Simulation summary

## Bi2ZnBa2 (space group Ibam), +2.4% uniaxial strain along [010]
r²SCAN results
mean atomic volume: 39 Å³/atom
lab value: unstrained Bi2ZnBa2 (Ibam): volume = 36.96 Å³/atom (200 K, diffraction)

## TlSrCsCl6 (space group P312)
PET-MAD-S 1.6+D3(BJ) (machine-learned potential) results
remark: without LO-TO splitting
highest Γ-point phonon frequency: 238 cm-1